Task: estimate the HSE12s result for YGa (Cmcm, no. 63) (-1% uniaxial strain parallel to [100]).
Answer: volume per atom 24 A^3/atom
Measurements on unstrained YGa (Cmcm) find a volume of 23.79 Å³/atom (diffraction).